Simulation summary

PET-OMAD-S (machine-learned potential) gives NbRu2Al (Fm-3m) a min. optical phonon freq. at Γ (imag. as negative) of 204.7 cm^-1, an average linear CTE at 300 K of 6.441 10⁻⁶/K, a Grüneisen coefficient at a temperature of 300 K of 1.701, a Cp at 300 K of 91.08 J/(mol K) and a 298.15 K entropy of 102.24 J/(mol K).
PBEsol predicts that A15 V3Sn (Pm-3n) has a min. optical phonon freq. at Γ (imag. as negative) of 93.05 cm^-1, an average linear CTE at 300 K of 8.607 10⁻⁶/K, a Grüneisen coefficient at a temperature of 300 K of 1.710, a Cp at 300 K of 97.28 J/(mol K) and a 298.15 K entropy of 120.04 J/(mol K). Measurements on it find a standard entropy of 124.7 J/(mol K) (cubic, 298 K).
PBEsol predicts that LiMgPdSn (F-43m) has a min. optical phonon freq. at Γ (imag. as negative) of 129.8 cm^-1, an average linear CTE at 300 K of 17.27 10⁻⁶/K, a Grüneisen coefficient at a temperature of 300 K of 1.879, a Cp at 300 K of 94.80 J/(mol K) and a 298.15 K entropy of 128.52 J/(mol K).
PBEsol predicts that MgGeS3 (R-3) has a min. optical phonon freq. at Γ (imag. as negative) of 100.6 cm^-1, an average linear CTE at 300 K of 10.95 10⁻⁶/K, a Grüneisen coefficient at a temperature of 300 K of 1.271, a Cp at 300 K of 113.40 J/(mol K) and a 298.15 K entropy of 132.45 J/(mol K).
PBEsol gives InCl (indium(I) chloride) (Cmcm) a min. optical phonon freq. at Γ (imag. as negative) of 24.30 cm^-1, an average linear CTE at 300 K of 43.70 10⁻⁶/K, a Grüneisen coefficient at a temperature of 300 K of 1.899, a Cp at 300 K of 52.78 J/(mol K) and a 298.15 K entropy of 103.64 J/(mol K). When InCl (P213) is measured, the heat capacity is 51.5 J/(mol K) (298 K) and the standard entropy is 22.7 cal/(mol K) (298 K).
PBEsol predicts that wurtzite indium phosphide (InP) has a min. optical phonon freq. at Γ (imag. as negative) of 52.03 cm^-1, an average linear CTE at 300 K of 4.241 10⁻⁶/K, a linear thermal expansivity normal to the c-axis at 300 K of 4.147 10⁻⁶/K, a linear thermal expansivity along c at 300 K of 4.431 10⁻⁶/K, a Grüneisen coefficient at a temperature of 300 K of 0.571 and a Cp at 300 K of 45.32 J/(mol K). In experiments on InP (F-43m), the linear thermal expansion coefficient is 4.6 10⁻⁶/K (300 K), the linear thermal expansion coefficient is 4.75 10⁻⁶/K (288 to 923 K) and the Grüneisen parameter is 0.6 (high-temperature value, thermal expansion). In experiments on InP (zincblende, F-43m), the linear thermal expansion coefficient is 4.5 10⁻⁶/K (298 K) and the heat capacity is 45.2 J/(mol K) (300 K).
PBEsol gives A15 Ta3Au (Pm-3n) a min. optical phonon freq. at Γ (imag. as negative) of 77.40 cm^-1, an average linear CTE at 300 K of 7.364 10⁻⁶/K, a Grüneisen coefficient at a temperature of 300 K of 2.031, a Cp at 300 K of 101.72 J/(mol K) and a 298.15 K entropy of 169.76 J/(mol K).
PET-OMAD-S (machine-learned potential) gives L12 TiPd3 (Pm-3m) a min. optical phonon freq. at Γ (imag. as negative) of 139.4 cm^-1, an average linear CTE at 300 K of 12.44 10⁻⁶/K, a Grüneisen coefficient at a temperature of 300 K of 2.585, a Cp at 300 K of 97.60 J/(mol K) and a 298.15 K entropy of 134.40 J/(mol K).
PBEsol gives HfIr3 (Pm-3m) a min. optical phonon freq. at Γ (imag. as negative) of 135.0 cm^-1, an average linear CTE at 300 K of 6.455 10⁻⁶/K, a Grüneisen coefficient at a temperature of 300 K of 2.215, a Cp at 300 K of 99.08 J/(mol K) and a 298.15 K entropy of 144.24 J/(mol K).
PET-OMAD-S (machine-learned potential) predicts that AgNi2Sn (Fm-3m) has a min. optical phonon freq. at Γ (imag. as negative) of 151.9 cm^-1, an average linear CTE at 300 K of 14.84 10⁻⁶/K, a Grüneisen coefficient at a temperature of 300 K of 2.380, a Cp at 300 K of 98.40 J/(mol K) and a 298.15 K entropy of 147.56 J/(mol K).
PBEsol gives rutile iridium oxide (IrO2) a min. optical phonon freq. at Γ (imag. as negative) of 172.2 cm^-1, an average linear CTE at 300 K of 2.704 10⁻⁶/K, a Grüneisen coefficient at a temperature of 300 K of 0.867, a Cp at 300 K of 52.68 J/(mol K) and a 298.15 K entropy of 49.56 J/(mol K). Experimentally, it has a linear thermal expansion coefficient of 1.7 10⁻⁶/K (along c, 300 K), a heat capacity of 57.3 J/(mol K) (298 K) and a standard entropy of 51 J/(mol K) (tetragonal, 298 K).
PET-OMAD-S (machine-learned potential) gives half-Heusler TiPtSn (F-43m) a min. optical phonon freq. at Γ (imag. as negative) of 184.3 cm^-1, an average linear CTE at 300 K of 7.690 10⁻⁶/K, a Grüneisen coefficient at a temperature of 300 K of 1.648, a Cp at 300 K of 71.34 J/(mol K) and a 298.15 K entropy of 101.82 J/(mol K).
PET-OMAD-S (machine-learned potential) predicts that baddeleyite-type hafnium oxide (HfO2) has a min. optical phonon freq. at Γ (imag. as negative) of 115.2 cm^-1, an average linear CTE at 300 K of 3.785 10⁻⁶/K, a Grüneisen coefficient at a temperature of 300 K of 0.701, a Cp at 300 K of 57.21 J/(mol K) and a 298.15 K entropy of 56.34 J/(mol K). Measurements on HfO2 (P21/c) find a linear thermal expansion coefficient of 6.5 10⁻⁶/K (monoclinic, 273 to 673 K), a heat capacity of 60.3 J/(mol K) (298.15 K, evaluated compilation) and a standard entropy of 59 J/(mol K) (monoclinic).
PET-OMAD-S (machine-learned potential) gives A7 antimony (Sb) a min. optical phonon freq. at Γ (imag. as negative) of 92.06 cm^-1, an average linear CTE at 300 K of 10.80 10⁻⁶/K, a Grüneisen coefficient at a temperature of 300 K of 0.885, a Cp at 300 K of 24.62 J/(mol K) and a 298.15 K entropy of 45.14 J/(mol K). Measurements on Sb (R-3m) find a linear thermal expansion coefficient of 11.3 10⁻⁶/K (rhombohedral, 294 K), a Grüneisen parameter of 0.92 (from cV/beta extrapolated to 0 K), a heat capacity of 25.2 J/(mol K) (A7) and a standard entropy of 45.522 J/(mol K) (α-As type, 298 K).
PBEsol gives CaZnC2O6 (R-3) a min. optical phonon freq. at Γ (imag. as negative) of 128.2 cm^-1, an average linear CTE at 300 K of 8.786 10⁻⁶/K, a Grüneisen coefficient at a temperature of 300 K of 1.036, a Cp at 300 K of 161.1 J/(mol K) and a 298.15 K entropy of 173.9 J/(mol K).
PBEsol predicts that chalcopyrite lithium gallium telluride (LiGaTe2) (I-42d) has a min. optical phonon freq. at Γ (imag. as negative) of 41.82 cm^-1, an average linear CTE at 300 K of 9.252 10⁻⁶/K, a Grüneisen coefficient at a temperature of 300 K of 0.620, a Cp at 300 K of 93.48 J/(mol K) and a 298.15 K entropy of 154.04 J/(mol K). As measured, it has a linear thermal expansion coefficient of 9.8 10⁻⁶/K (chalcopyrite, 303 to 563 K, variable-temperature powder XRD).